Computed values

SrAgP [P-6m2] was studied in r2SCAN, where its absorptive part of the interband relative permittivity at 0.5 eV equals 0.02, its absorptive part of the interband relative permittivity at 0.75 eV equals 0.08, its absorptive part of the interband relative permittivity at 1 eV equals 1.9, its absorptive part of the interband relative permittivity at 1.25 eV equals 2.8, its absorptive part of the interband relative permittivity at 1.5 eV equals 2.9 and its absorptive part of the interband relative permittivity at 2 eV equals 4.0.

Within r2SCAN+rVV10 shifted to the HSE06 gap, MgSn3Br8 [C222] is found to have a RI (long-wavelength limit) of 2.38, a high-frequency relative permittivity of 5.67, a refractive index at 589 nm of 2.80, a Δn (long-wavelength limit) of 0.317, a birefringence at 589 nm of 0.722 and a direct-transition absorption onset at α = 1 × 10⁴ cm⁻¹ of 1.83 eV.

WMoSe2S2 [P-3m1] was studied in r2SCAN+rVV10, where its 3p orbital population per S atom (occupied states) equals 4.3 and its centroid of the occupied S 3p PDOS (E_VBM = 0) equals -4.30 eV.

Within r2SCAN+U, In2VO5 [Pna21] (for T = 600 K) is found to have a cubic-to-harmonic force ratio in percent at classical thermal displacements of 22, a percent of heat-carrying phonon scattering due to four-phonon processes of 7 and an off-diagonal contribution to lattice thermal conductivity in percent of 31.

La2In5Ge [Pbam] was studied in r2SCAN, where its Fermi-level DOS projected onto La 5d orbitals (per eV per La atom) equals 0.46, its Fermi-level DOS projected onto La 4f orbitals (per eV per La atom) equals 0.11, its Fermi-level DOS projected onto In 5s orbitals (per eV per In atom) equals 0.068, its Fermi-level DOS projected onto In 5p orbitals (per eV per In atom) equals 0.28, its Fermi-level DOS projected onto Ge 4s orbitals (per eV per Ge atom) equals 0.072 and its Fermi-level DOS projected onto Ge 4p orbitals (per eV per Ge atom) equals 0.28.

The (0001) surface of PF5 [P63/mmc] was studied in r2SCAN+rVV10, where its γ_surf equals 0.1 J/m².

Within HSE06+D3(BJ), V2O5 [P-1] (ε_[100] = -1%, uniaxial) is found to have a volume of 13 Å³/atom. Experiment gives unstrained V2O5 (Pmmn) a volume of 12.80 Å³/atom (292 K, diffraction).

FeCo8 [I4/mmm] was studied in r2SCAN, where its ΔE_f equals 0.0 eV/atom.

Ag6Ge2O7 [P21] (ε_[001] = -1%, uniaxial) was studied in PET-OMAD-S (machine-learned potential), where its E_strained − E_unstrained equals 0.079 meV atom⁻¹ and its σ (uniaxial, tension positive) equals -0.245 GPa.

W2MoTe2Se4 [P3m1] was studied in r2SCAN+rVV10, where its 5d orbital population per W atom (occupied states) equals 5.1, its centroid of the occupied W 5d PDOS (E_VBM = 0) equals -2.92 eV, its 4d orbital population per Mo atom (occupied states) equals 5.2, its centroid of the occupied Mo 4d PDOS (E_VBM = 0) equals -3.33 eV, its 5s orbital population per Te atom (occupied states) equals 1.8 and its centroid of the occupied Te 5s PDOS (E_VBM = 0) equals -11.37 eV.

Within r2SCAN, Sc2Ga8Al [P4/mmm] is found to have a 3p orbital population per Al atom (occupied states) of 1.9 and a normalized first moment of the occupied Al 3p projected density of states about E_F of -4.72 eV.

Within r2SCAN, LaPtSn2 [Immm] is found to have a mean imaginary part of the interband dielectric function from 800 to 2500 nm of 22.

Within r2SCAN+SOC, ThRh2B2C [I4/mmm] (remark: The undoped crystal's own electrons and holes change the coefficient by 10 μV/K or more up to 10²¹ per cm³ at 300 K, up to 10²¹ at 600 K and up to 10²¹ at 900 K, and the second set's often at heavier doping and lower temperature too. Those values, of which some even have their sign reversed, hang on the overlap, and on giving electrons and holes the same relaxation time. r2SCAN can close a real gap) is found to have a S_undoped(300 K) with DOS scattering of 3 μV/K, a S_undoped(600 K) with DOS scattering of 3 μV/K and a S_undoped(900 K) with DOS scattering of 3 μV/K.

Sr7Al13 [P-3m1] was studied in r2SCAN, where its optical reflectivity R at 450 nm equals 58 %, its optical reflectivity R at 550 nm equals 56 %, its optical reflectivity R at 633 nm equals 54 % and its optical reflectivity R at 650 nm equals 55 %.

Within r2SCAN, Y3Ni2Pd [P4/mmm] is found to have a mean imaginary part of the interband dielectric function from 800 to 2500 nm of 12.

Within r2SCAN+rVV10, RbTlPbBr6 [P312] is found to have a formation energy relative to the convex hull of 49 meV atom⁻¹, an energy of cohesion of 2.72 eV/atom, a density of 4.69 g/cm^3 and a formation energy E_f calculated with spin–orbit coupling (SOC) of -0.988 eV/atom.

Within r2SCAN with HSE06 band edges, Mg on the Lu site (Mg(Lu)) in Lu3B5O12 [Pmna] (8i site at (0.14, 0.0, 0.31)) (remark: further charges may be stable) is found to have a no. of unpaired electrons for defect charge 0 of 1 and a no. of unpaired electrons for defect charge -1 of 0.00.

Within r2SCAN, LaPtSi [P-6m2] is found to have a density of states at the Fermi energy including spin-orbit interaction of 0.68 per eV per atom and a cohesive energy with SOC of 5.76 eV/atom.

Sc7Au2Se2 [Imm2] was studied in r2SCAN, where its g(E_F) equals 0.69 per eV per atom.

Fr4AuCl3 [Cmmm] was studied in r2SCAN+rVV10, where its ΔE_f equals -1.7 eV/atom.

Within r2SCAN, NbO2 [C2/m] is found to have a ⟨V_Bader⟩(Nb) of 10.9 Å³ and a ⟨V_Bader⟩(O) of 14.5 Å³.

Within r2SCAN, SrCoIrGe2 [I-4m2] is found to have a bulk modulus K of 85 GPa.

Within r2SCAN, the BaGe(AsO4)2(0 0 1) surface [C2/m] (terminated by a half layer of Ba over O, from the bulk band edges) is found to have a CBM depth below vacuum of 0.6 eV.

Within r2SCAN+rVV10, Y8Bi3SbTe4 [R-3m] is found to have a G of 37.1 GPa, an elastic modulus of 93.3 GPa, a ν of 0.26, a density of 6.85 g/cm^3, a bulk modulus under hydrostatic loading of 64.2 GPa and a universal anisotropic index of 1.7.

Cd2InPaO6 [R3] was studied in HSE06, where its calculated energy band gap equals 3.5 eV.

Na2NpBr6 [P42/mnm] was studied in r2SCAN+rVV10, where its volume equals 33 Å³/atom.

Within r2SCAN, a N interstitial (N(i)) in Hf5Al3N [P63/mcm] is found to have a binding energy E_b of one inserted N atom of 2.05 eV, a relaxation volume of one N interstitial of 3.3 Å³ and a change in total magnetic moment of the cell on adding one N atom of 0.00 μ_B.

Within PBEsol, a film with its surfaces parallel to the (101) planes of PtIn2 (about 11 Å thick, with gallium in place of the outermost indium) is found to have a mean nearest-neighbour distance of 2.669 Å, a thickness between the outermost atoms of 8.614 Å and a d_NN between a substituted site and the rest of the film of 2.524 Å.

Within r2SCAN+rVV10, non-crystalline Si0.778N0.222:H (19 at.% H, 2.310 g/cm3) (remark: a learned potential made the glass) is found to have an isochoric specific heat capacity from harmonic phonons at 100 K of 0.268 J/g·K, an isochoric specific heat capacity from harmonic phonons at 150 K of 0.437 J/g·K, an isochoric specific heat capacity from harmonic phonons at 200 K of 0.578 J/g·K, an isochoric specific heat capacity from harmonic phonons at 250 K of 0.690 J/g·K, an isochoric specific heat capacity from harmonic phonons at 300 K of 0.777 J/g·K and an isochoric specific heat capacity from harmonic phonons at 400 K of 0.898 J/g·K.

Ga4GeS7 [Pc] was studied in r2SCAN, where its EFG V_zz (Ge) equals -8.67 ×10²¹ V/m², its Ge quadrupolar asymmetry parameter η_Q equals 0.60, its abs(C_Q) for Ge equals 41.1 MHz and its highest zero-field quadrupole resonance frequency of the Ge nuclei equals 6.65 MHz.

Within r2SCAN+rVV10 shifted to the HSE06 gap, Rb2ZnSnBr6 [R-3] is found to have a RI (long-wavelength limit) of 2.09, a high-frequency relative permittivity of 4.38, a refractive index at 589 nm of 2.27, a Δn (long-wavelength limit) of 0.034, a birefringence at 589 nm of 0.049 and a direct-transition absorption onset at α = 1 × 10⁴ cm⁻¹ of 2.84 eV.

Within HSE06, AlGeTe [R-3m] is found to have a calculated energy band gap of 1.3 eV.